Simulation summary

* Fe₂Co₃ [No. 166], (0001) facet, thickness t = 8.1 Å: HSE magnetization M 2.39 μB/atom
* Mg₂Bi [No. 139]: r²SCAN DOS(EF) 0.21 per eV per atom
* zinc-blende SiGe, defect pair of boron incorporated on the silicon sublattice and a germanium-site vacancy (B_Si–V_Ge), ordered mixed crystal: HSE (remark: B_Si–v_Ge(-1) can rearrange into a lower defect; B_Si(-1) can rearrange into a lower defect; v_Ge(-1) can rearrange into a lower defect) binding energy for Fermi level in the middle of the gap (> 0 is attractive) 0.11 eV
* Ce₅Am₃N₈ [No. 166]: r²SCAN formation enthalpy -1.55 eV/atom
* monoclinic Ta₂O₅(110)/monoclinic La₂SiO₅(100) heterojunction: r2SCAN+rVV10 with HSE06 band edges hole barrier from Ta₂O₅ into La₂SiO₅ 0.03 eV, electron barrier from La₂SiO₅ into Ta₂O₅ -1.52 eV
* BaLa₅Te₆ [No. 12]: r2SCAN+rVV10 shear modulus μ 25.3 GPa, tensile modulus 65.7 GPa, transverse contraction ratio 0.30, density ρ 6.33 g/cm³, bulk modulus of elasticity 55.2 GPa, universal anisotropy factor AU 4.4
* La₂Cd₄Zn₂GaSn [No. 21], cell parameters taken from La₂Au₄Zn₂GaSn: r²SCAN mean nearest-neighbour distance 2.760 angstrom, average nearest-neighbor distance at the 5-coordinate Cd site 2.657 angstrom
* NaAgMnCl₆ [No. 5]: r2SCAN+U+rVV10 shifted to the HSE06 gap long-wavelength refractive index 2.15, ion-clamped dielectric constant 4.62, refractive index at 589 nm 2.15, Δn (long-wavelength limit) 0.667, Δn at 589 nm 0.861, absorption threshold for vertical transitions at α = 1 μm⁻¹ 1.55 eV
* COS [R3m], at 4 GPa: HSE06+D3 computed E_gap 5.50 eV
* 1L ZrNCl/PdTe₂: r2SCAN+rVV10 unrelaxed work of adhesion 0.214 J m-2, interfacial separation d_int 3.538 angstrom, contact work function 4.788 eV, vacuum level shift on adding the 2D layer 0.017 eV
* Rb2Mn2C12O12·2H2O [P21/c]: r2SCAN+rVV10 electric field gradient Vzz at Rb 2.07 ×10²¹ V/m², EFG asymmetry parameter η at the Rb site 0.79, absolute value of eQV_zz/h at the rubidium nucleus 6.69 MHz, highest NQR transition frequency for Rb 3.68 MHz, electric field gradient Vzz at Mn 3.60 ×10²¹ V/m², EFG asymmetry parameter η at the Mn site 0.60
* tau-boride Co₂₀Al₃B₆: r²SCAN magnetization M 0.80 μB/atom; vs lab value: saturation moment per atom 0.462 μB (tau (Cr23C6 type), per Co atom, extrapolated to 0 K and infinite field)
* CuCo2S4 [Fd-3m]: r²SCAN second-order elastic constant C11 195 GPa, second-order elastic constant C12 88.0 GPa, second-order elastic constant C44 43.3 GPa
* CuHg₂GaS₄ [No. 82], mercury-on-copper antisite (Hg_Cu), in the growth regime where the defect forms most readily: r2SCAN with HSE06 band edges E_f(q = +1, EF = E_VBM) -0.53 eV, E_f(q = 0, EF = E_VBM) 0.45 eV
* AgCu₇P₈N₁₆ [No. 82]: GGA-PBEsol bulk modulus B0 220 GPa
* Tl3AgI5 [P-62c]: r2SCAN+rVV10 electron band mass 0.29 m_0
* KLiOsBr₆ [No. 163]: r2SCAN+rVV10 effective mass of conduction electrons within the a–b plane 9.1 m_0, effective electron mass in the c direction 7.2 m_0
* zircon-type ZrSiO₄(100)/monoclinic Y₂SiO₅(101̄) heterojunction: r2SCAN+rVV10 with HSE06 band edges hole barrier from ZrSiO₄ into Y₂SiO₅ -0.19 eV, electron barrier from Y₂SiO₅ into ZrSiO₄ -0.26 eV
* C₉H₅CrNO₄ [No. 14], chlorine incorporated on the oxygen sublattice (Cl_O), 4e (0.45, 0.62, 0.05): r2SCAN+rVV10 with HSE06 band edges E_ZPL (electron capture, initial charge +1) 1.93 eV, relaxation energy for electron capture in charge state +1 0.64 eV, ⟨ħω⟩ (e⁻ capture, initial q = +1) 67 meV, classical activation energy for non-radiative electron capture by a centre of charge +1 0.64 eV, PL band maximum ħω_max for radiative capture of a CBM electron in charge state +1 1.29 eV, luminescence band width at 300 K for capture of an electron by the defect with charge +1 0.53 eV
* Zr₂MoGe₂ [No. 127]: GGA-PBEsol density of states within about 0.2 eV of the Fermi energy 0.334 states/eV per atom, Voigt–Reuss–Hill shear modulus 96.56 GPa, VRH Young's modulus 242.7 GPa, elastic modulus C13 103.1 GPa, elastic modulus C33 251.2 GPa, elastic modulus C44 125.4 GPa
* ScZrCo2Al [Imm2], (001) surface, ending in half a plane of Sc over Co2Al and, on the other side, ending in half a plane of Sc over Zr: r²SCAN mean surface excess energy per unit area 1.89 J m-2, average of the principal surface stresses (mean of both faces, tension positive) 2.3 N/m
* P63/mmc Mg(0001) on Imm2 SrSi6N8(010): r2SCAN+rVV10 with HSE06 band edges (remark: this method failed a lab check: a barrier's change between two metals on one substrate) φBn 2.06 eV, φBp 2.38 eV
* K₂SrNb₆F₁₈ [No. 148]: r²SCAN potassium 3p occupation number per atom 6.0, occupied K 3p band center relative to the valence band maximum -14.09 eV, niobium 4d occupation number per atom 3.2, occupied Nb 4d band center relative to the valence band maximum -3.31 eV, fluorine 2p occupation number per atom 5.6, occupied F 2p band center relative to the valence band maximum -6.49 eV
* GaIn4AsSb4 [Cm]: HSE12s computed E_gap 0.30 eV
* B-tantalum(V) oxide [No. 15], indium incorporated on the tantalum sublattice (In_Ta): HSE (remark: further charges may be stable) E_ZPL (electron capture, initial charge -1) 3.43 eV, relaxation energy for electron capture in charge state -1 1.65 eV, ⟨ħω⟩ (e⁻ capture, initial q = -1) 51 meV, lower bound on the Huang–Rhys factor S for electron capture in charge state -1 32.6, classical activation energy for non-radiative electron capture by a centre of charge -1 0.48 eV, PL band maximum ħω_max for radiative capture of a CBM electron in charge state -1 1.78 eV
* A15 Cr₃Si(110)/cubic SrPd₂(110) interface: r2SCAN+rVV10 work per unit area to separate the interface into two free surfaces 3.46 J m-2, shortest interatomic distance across the interface 2.50 angstrom, work function of Cr₃Si minus that of SrPd₂ 0.38 eV
* tungsten(IV) selenide [No. 186]: r2SCAN+rVV10 B/G ratio 1.63, P-wave velocity VP 3.17 km s⁻¹, transverse wave speed cT 1.84 km s⁻¹, Debye-averaged speed of sound 2.05 km s⁻¹, ΘD 221 K, lower limit of lattice thermal conductivity 0.50 W/mK; vs lab value: WSe2 (P63/mmc): Debye temperature 235 K (polycrystal, calorimetric, relaxation calorimetry)
* RhSbS [No. 198]: r²SCAN Froehlich coupling parameter of the electron polaron 0.410, electron polaron binding energy 12 meV, polaron-renormalized electron effective mass 2.2 m_0, hole Fröhlich coupling constant 0.183, binding energy of the hole polaron 5.2 meV, h⁺ polaron eff. mass 0.44 m_0
* Rb3Tm2Cu4Br13 [Pn-3]: r2SCAN+rVV10 shear modulus μ 8.6 GPa, tensile modulus 23.4 GPa, transverse contraction ratio 0.35, density ρ 4.85 g/cm³, bulk modulus of elasticity 26.4 GPa, universal anisotropy factor AU 0.84
* Ti2MnRh2CuGa2 [P-4m2]: r²SCAN dNN(Ti–Mn) 2.56 angstrom, dNN(Ti–Rh) 2.56 angstrom, dNN(Mn–Ga) 2.59 angstrom, dNN(Rh–Ga) 2.59 angstrom, dNN(Cu–Ga) 2.61 angstrom
* Ba5SnTa36O96 [C2]: HSE bandgap calculated with spin–orbit coupling (SOC) 3.27 eV
* GeSiS₃ [No. 14], germanium-site vacancy (V_Ge), in the growth regime where the defect forms most readily: r2SCAN+rVV10 with HSE06 band edges (remark: further charges may be stable) E_f(q = 0, EF = E_VBM) 1.67 eV, E_f(q = -1, EF = E_VBM) 2.36 eV, E_f(q = -2, EF = E_VBM) 3.73 eV